DFT results

Crystal & Space group & Case & experiment & Functional & Remark & Result \\
\hline
PdAm(IO3)4 & P1 & - & - & DFT-r2SCAN & - & other spins edge below the valence band top 1.06 eV; other spins edge above the conduction band bottom 1.03 eV \\
CdBeGe$_2$N$_4$ & I$\bar{4}$ & - & - & DFT-r2SCAN & - & shear modulus 99 GPa; Young's modulus 251 GPa \\
Gd$_2$TeS$_2$ & P$\bar{3}$m1 & for T = 300 K & - & r²SCAN+rVV10 & - & lattice thermal conductivity within one 100 nm grain (a) 2.6 W/(m K); lattice thermal conductivity within one 100 nm grain (b) 2.6 W/(m K); lattice thermal conductivity within one 100 nm grain (c) 2.8 W/(m K) \\
Rb$_2$LiYI$_6$ & Fm$\bar{3}$m & fixed Cs$_2$LiYI$_6$ cell & - & DFT-r2SCAN & - & calculated band gap 3.4 eV \\
ZrCrP & I4/mmm & - & - & DFT-r2SCAN & - & resistivity times mean free path along worst axis 19.9 ×10⁻¹⁶ Ω m² \\
BaCaSi & Pnma & - & - & HSE06 + SOC & - & undoped Seebeck coefficient (600 K) -329 μV/K; undoped Seebeck coefficient (900 K) -242 μV/K \\
Ca$_2$CN$_2$H$_2$ & P$\bar{3}$m1 & - & - & DFT-r2SCAN & - & volume 14 Å³/atom \\
C$_{20}$H$_{20}$I$_2$N$_8$ & P$\bar{1}$ & - & - & r²SCAN+rVV10 & - & mean Bader charge (C) 0.34 e; mean Bader charge (N) -1.31 e; mean Bader charge (I) 0.41 e \\
V$_3$Sb(100) (Pm$\bar{3}$n) covered by Cu(100) (Fm$\bar{3}$m) & - & - & - & r²SCAN+rVV10 & - & work of separation 3.15 J/m²; shortest distance across 2.54 Å; contact potential 0.560 eV \\
LiPb(11$\bar{2}$0) (R$\bar{3}$m)/KZnF$_3$(110) (Pm$\bar{3}$m), fit 2 & - & - & - & r²SCAN+rVV10 with HSE06 band edges & this method failed a lab check: a barrier's change between two metals on one substrate & electron barrier 0.873 eV; hole barrier 5.50 eV \\
ordered Hf$_{0.5}$Ti$_{2.5}$MoGa$_2$ & C2/m & (001) in-plane biaxial strain of +2.4% & - & DFT-HSE06 & - & volume 17 Å³/atom \\
YNiZn2 & Cmcm & - & - & DFT-r2SCAN & - & colour CIELAB (L*) 83; colour CIELAB (a*) 1; colour CIELAB (b*) 6; colour CIELAB (C*) 6 \\
chalcopyrite lithium gallium ditelluride & - & - & band gap 2.41 eV & HSE06 with spin-orbit coupling & - & calculated band gap 2.2 eV \\
CrRhGa & P3m1 & - & - & MACE-MPA-0 (machine-learned potential) & - & volume 14 Å³/atom \\
Mg$_2$CdO$_3$ & P$\bar{3}$m1 & vacant O site (VO), 2d position, fractional coordinates 1/3, 2/3, 0.81 & - & DFT-HSE06 & further charges may be stable & transition level above valence band (+2/+1) 2.00 eV; transition level below conduction band (+2/+1) 1.64 eV; transition level above valence band (+1/0) 2.28 eV; transition level below conduction band (+1/0) 1.36 eV \\
Ca2Au4Ga3Ge & P-4m2 & - & - & DFT-r2SCAN & - & mean Bader charge (Ca) 1.47 e; mean Bader charge (Au) -1.04 e; mean Bader charge (Ga) 0.38 e; mean Bader charge (Ge) 0.09 e \\
CoP$_2$O$_7$ & P$\bar{1}$ & - & - & r²SCAN+U & - & hole mass (at 11° from [011]) 4.4 m_e; hole mass (at 15° from the normal to the bc plane) 7.8 m_e \\
BaCaWF7 & P21/c & - & - & DFT-HSE06 & - & calculated band gap 3.8 eV \\
Co2Se2ICl & Pmm2 & - & - & r²SCAN+rVV10 & - & magnetic moment 0.0 μB/atom \\
MgCr$_2$Te$_4$ & Fd$\bar{3}$m & for T = 300 K & - & r²SCAN+rVV10 & - & cubic forces at classical thermal displacements percent of harmonic 18; four phonon percent of heat carrying phonons scattering 7; tunnelling percent of conductivity 2 \\
V$_{11}$Mn$_8$Al$_5$ & C2/m & - & - & DFT-r2SCAN & - & largest atomic moment 3.01 μB; magnetisation 0.52 T; size of the spin polarisation at Fermi level 21 % \\
CsDyO$_2$ & R$\bar{3}$m & fixed RbDyO$_2$ cell & - & DFT-PBEsol & - & mean Fermi velocity 0.475 10⁵ m/s; spin polarisation near the Fermi level -99.95 %; largest spin moment on one atom 4.806 μB \\
RbBi3S5 & Pnma & at 300 K & - & r²SCAN+rVV10 & - & lattice thermal conductivity 0.84 W/(m K); isotopically pure lattice thermal conductivity 0.84 W/(m K); lattice thermal conductivity in 100 nm grains 0.75 W/(m K); lattice thermal diffusivity 0.59 mm²/s; isochoric heat capacity 1.41 MJ/(m³ K); heat capacity weighted anharmonic linewidth percent of frequency 5.4 \\
ZnSe$_2$(100) (Pa$\bar{3}$) covered by Si(100) (Fd$\bar{3}$m) & - & - & - & r²SCAN+rVV10 & - & work of separation 1.38 J/m²; shortest distance across 2.19 Å; interface dipole -0.387 eV \\